Calculated properties

According to HSE06, Cl replacing O in KTaP2O6(P2O7) (space group #19) (crystallographic site 4a located at 0.1, 0.4, 0.92) (remark: further charges may be stable) has a (+/0) thermodynamic transition level above the valence band edge of 4.62 eV, a (+/0) thermodynamic transition level below the conduction band edge of 0.81 eV, a (0/−) thermodynamic transition level above the valence band edge of 5.01 eV and a (0/−) thermodynamic transition level below the conduction band edge of 0.42 eV. According to r2SCAN+rVV10 with HSE06 band edges, P-3m1 BaMg2As2(10-11) on P3121 B2O3(01-11) has a valence band lineup (BaMg2As2 measured from B2O3) of 4.55 eV and a conduction band lineup (BaMg2As2 measured from B2O3) of -2.39 eV. At the r2SCAN shifted to the HSE06 gap level, Cu2GeS3 (space group #36) shows a theoretical excess of the optical onset over the energy gap of 0.02 eV, a direct absorption onset at α = 10 μm⁻¹ of 2.09 eV, a direct absorption coefficient at 589 nm of 11 per μm and an ideal solar cell efficiency for a 0.5 μm thick absorber with direct absorption only of 31.2 %. According to HLE16, In2Te5 (space group #87) (biaxially strained by -1.5% in the (001) plane) has a theoretical minimum direct energy gap of 1.478 eV. According to r²SCAN, Ti2As (space group Pnma) has a ρλ along the worst axis of 22.1 ×10⁻¹⁶ Ω m². According to r²SCAN, Sc5BeAl4 (space group #123) has a Sc 3d PDOS at E_F (states/eV/Sc atom) of 0.57 and an Al 3p PDOS at E_F (states/eV/Al atom) of 0.11. According to r²SCAN, Y2CuSn6 (space group Cmmm) has a bare conduction-electron plasma energy E_p of 4.46 eV, a lowest unscreened intraband plasma energy over electric-field directions of 2.77 eV, a lowest plasmon excitation energy of 13.91 eV, a plasmonic figure of merit −ε′/ε″ at 633 nm of 0.32, a solar absorptance at zero transmittance of 33 % and a light transmittance τ_v of a 10 nm layer of 18 %. At the r²SCAN level, ZnAlBS4 (space group I-4) shows a one-dimensional r.m.s. amplitude of vibration of zinc atoms at 0 K of 0.046 Å, a one-dimensional r.m.s. amplitude of vibration of aluminum atoms at 0 K of 0.050 Å, a one-dimensional r.m.s. amplitude of vibration of boron atoms at 0 K of 0.058 Å and a one-dimensional r.m.s. amplitude of vibration of sulfur atoms at 0 K of 0.050 Å. At the r2SCAN+rVV10 with HSE06 band edges level, a Te monovacancy in Sb2OTe2 (space group #12) (atomic position 4i: 0.35, 0, 0.41) (remark: further charges may be stable) shows a number of unpaired electrons in the +2 charge state of 0.00 and a number of unpaired electrons in the +1 charge state of 1. At the r2SCAN+rVV10 level, C13H19NO2 (space group P-1) shows an average volume per atom of 8.0 Å3/atom. At the r2SCAN+rVV10 level, Pn-3m Cu2O(110) on F-43m InP(110) shows a shortest nearest-neighbor distance across the interface of 2.21 Å. At the r²SCAN level, La2Rh3IrP4 (space group #115) shows a Rh–P nearest-neighbor distance of 2.35 Å, an Ir–P nearest-neighbor distance of 2.48 Å and a La–P nearest-neighbor distance of 3.13 Å. According to r2SCAN+U, Fr2KMnF6 (space group I4/mmm) has a ΔH_f of -2.99 eV/atom. According to r²SCAN, CaLaPt2 (space group Amm2) has an average volume per atom of 24.0 Å3/atom. At the HSE12 level, Ti2Pt2NiCuZn2 (space group #115) shows a D(E) averaged from about 0.4 eV below to about 0.4 eV above E_F of 0.481 states/eV per atom. At the r²SCAN level, Cd3ZnO4 (space group #65) shows a theoretical band gap of 0.10 eV. As measured, Cd3ZnO4 (alloy, Fm-3m) has an optical gap of 2.8 eV. According to r²SCAN, KMg3In2 (space group #71) has a V_zz at the K nucleus of 1.28 ×10²¹ V/m², an EFG asymmetry parameter η at the K site of 0.45, an unsigned quadrupole coupling constant (QCC) of K of 1.86 MHz and a highest pure quadrupole resonance frequency of potassium of 0.960 MHz. According to r2SCAN with HSE06 band edges, a crystalline Ag3Ir/ZrO2 stack, with 2 O/nm² at the interface (remark: a learned potential made the glass; doubtful) has a Schottky barrier to the valence band of 2.644 eV. At the r2SCAN+rVV10 shifted to the HSE06 gap level, RbKAgBr3 (space group #11) shows a refractive index n (λ → ∞) of 1.71, a high-frequency relative permittivity of 2.92, a refractive index at 589 nm of 1.74, a birefringence Δn at long wavelengths of 0.016, a birefringence at a wavelength of 589 nm of 0.020 and an Abbe number of 27. According to r2SCAN+rVV10, (NH4)2Pd(C2O4)2·2H2O (space group #14) has a DOS effective mass m_d* of the conduction band of 35 m0, an effective density of states for electrons at T = 300 K of 5.1e+21 cm^-3, a splitting between the lowest and second-lowest conduction bands of 0.00 eV, a valence-band hole effective mass of 13 m0, a valence band DOS mass of 13 m0 and an effective valence band density of states (300 K) of 1.1e+21 cm^-3. According to r2SCAN+rVV10 with HSE06 band edges, the TeO2(101) (P4_12_12)/PbS(100) (Fm-3m) heterointerface has a valence band lineup (TeO2 measured from PbS) of -2.67 eV and a conduction band lineup (TeO2 measured from PbS) of 1.01 eV. According to GGA-PBEsol, SrAuZn2Sn (space group #44) has a lowest q = 0 optical phonon frequency ν_opt (minus sign if imaginary) of 59.02 1/cm, an electron-phonon coupling constant λ of 0.540 and an electron MFP at 300 K of 6.417 nm. At the HSE06 level, SnSi4 (space group #141) shows a theoretical band gap of 0.78 eV. According to PBE0, a complex of P replacing Si and the H interstitial in hafnon (HfSiO4) (remark: some electrons of P_Si–H_i(-4) may be the host's own) has a (2−/4−) thermodynamic transition level above the valence band edge of 7.02 eV. According to r²SCAN, a random mixed crystal of CuIn0.125Al0.875S2 (space group #122) has an alloy formation energy relative to the end members of 4.3 meV/atom, an alloy interaction parameter of 0.156 eV per shared site, a crystallographic density D_x of 3.68 g cm⁻³ and a volume in excess of the Vegard's law prediction of 0.0 %. At the r²SCAN level, MnPt5 (space group #65) (biaxially strained by -1% in the (010) plane) shows a lowest q = 0 optical phonon frequency ν_opt (minus sign if imaginary) of 92.12 1/cm. According to r²SCAN, the MgGa2SnN4 (101) surface (space group #121) (terminated by a half layer of Mg over N) has a surface energy γ of 2.36 J/m^2. According to r2SCAN+rVV10, Pb2HgS2Br2 (space group C2/m) has a Debye temperature derived from elastic moduli of 138.2 K. According to r2SCAN+rVV10 with HSE06 band edges, the MgSiAs2(001) (I-42d)/CuBr(100) (F-43m) heterointerface, coincidence cell 2 (remark: not checked against measurements) has a valence band lineup (MgSiAs2 measured from CuBr) of -0.27 eV and a conduction band lineup (MgSiAs2 measured from CuBr) of -0.70 eV. At the r²SCAN level, the LTT La2CoO4 (112) surface shows a surface energy γ of 0.96 J/m^2. At the MACE-MPA-0 (machine-learned potential) level, Ba2CuPd5O8 (space group P-4m2) shows a polycrystalline transverse sound velocity of 2.874 km/s and a Debye temperature derived from elastic moduli of 401.1 K. At the r2SCAN+rVV10 level, a BeTe(110) (F-43m)/BaTi2O5(10-1) (C2) stack shows a work of separation W_sep of 1.09 J/m^2, a shortest nearest-neighbor distance across the interface of 1.56 Å and an interface dipole potential step ΔV of 1.07 eV.